Calculated properties

HSE12 predicts that monoclinic violet tungsten oxide in P2/m (-0.75% (001) biaxial strain) has a mean atomic volume of 12.9 Å³/atom. Experiment gives unstrained W18O49 (P2/m) a volume of 13.13 Å³/atom (diffraction).
r2SCAN predicts that rhombohedral Li3LaS3 in R-3 has a mean atomic volume of 21.3 Å³/atom.
r²SCAN+rVV10 gives KAg11V4O16 in Pbca a mean atomic volume of 13.9 Å³/atom.
OFR2 predicts that MoSi2-type Au2Al has a mean atomic volume of 16.2 Å³/atom.
PBEsol gives full-Heusler FeCo2Ge a mean atomic volume of 11.4 Å³/atom.
r2SCAN predicts that monoclinic Pd4AgAu2 in C2/c has a mean atomic volume of 16.0 Å³/atom.
r2SCAN gives PtAu3 in P-6m2 a mean atomic volume of 16.9 Å³/atom.
PBEsol gives monoclinic AuAg2Sn4 in C2/m (+3% (001) biaxial strain) a mean atomic volume of 23.4 Å³/atom.
r²SCAN+rVV10 gives YAlSe3 in Pm a mean atomic volume of 27.7 Å³/atom.
MACE-MPA-0 (machine-learned potential) predicts that rhombohedral Ga3BP4 in R3m has a mean atomic volume of 18.5 Å³/atom.
r²SCANh predicts that monoclinic tristrontium tungstate in P21/c has a mean atomic volume of 14.7 Å³/atom.
r2SCAN predicts that MnTi3Se6 in R-3 has a mean atomic volume of 21.1 Å³/atom.
r2SCAN gives Sr3Ta4O12 in Im-3 a mean atomic volume of 13.4 Å³/atom.
HSE06 predicts that tetragonal RuSn2 in I4/mcm has a mean atomic volume of 19.3 Å³/atom. When it is measured, the volume is 19.37 Å³/atom (diffraction).
r2SCAN predicts that monoclinic Ca3Ag2Si4O14 in C2/c has a mean atomic volume of 12.5 Å³/atom.
r²SCAN+rVV10 gives rhombohedral Sr4N2IBr in R-3m a mean atomic volume of 25.4 Å³/atom.
r2SCAN predicts that monoclinic La8InGa2 in C2/m has a mean atomic volume of 32.5 Å³/atom.
PBEsol gives AlB2-type tungsten diboride a mean atomic volume of 8.7 Å³/atom. In experiments on WB2 (P6/mmm), the volume is 8.03 Å³/atom (diffraction).
LDA gives orthorhombic VCrB2 in Amm2 (at p = 2.5 GPa) a mean atomic volume of 8.2 Å³/atom.
r²SCAN+U+rVV10 predicts that monoclinic AgFe2Cl6 in C2 has a mean atomic volume of 25.1 Å³/atom.
PBEsol predicts that monoclinic Hg2MgZn3S6 in Cm has a mean atomic volume of 21.7 Å³/atom.
r²SCAN+rVV10 predicts that RbPuSnBr6 in P1 has a mean atomic volume of 33.9 Å³/atom.
HSE06+D3 gives monoclinic AgIn2AsTe2 in Cc a mean atomic volume of 30.6 Å³/atom.
LDA gives tetragonal PuNTe in P4/nmm a mean atomic volume of 17.9 Å³/atom.
r²SCAN+rVV10 gives YBe[BO3(OH)](OH) in P21 a mean atomic volume of 8.2 Å³/atom.
r2SCAN gives MgHf2Zr6 in P-6m2 a mean atomic volume of 23.3 Å³/atom.
HISS gives tetragonal LaAg2GeSi in I4mm (+1.2% (001) biaxial strain) a mean atomic volume of 20.6 Å³/atom.
LDA gives TiRuRhAl in F-43m a mean atomic volume of 13.4 Å³/atom.
r²SCAN+rVV10 gives CsCl3 in R-3m a mean atomic volume of 30.6 Å³/atom.
PET-OMat-S (machine-learned potential) predicts that monoclinic TiTa2Se4 in C2/m has a mean atomic volume of 19.8 Å³/atom.
PBEsol gives tetragonal rubidium aluminate in I-42d a mean atomic volume of 15.3 Å³/atom. When RbAlO2 (Fd-3m) is measured, the volume is 15.47 Å³/atom (diffraction).
LDA gives orthorhombic Mg6CuAl in Amm2 a mean atomic volume of 18.8 Å³/atom.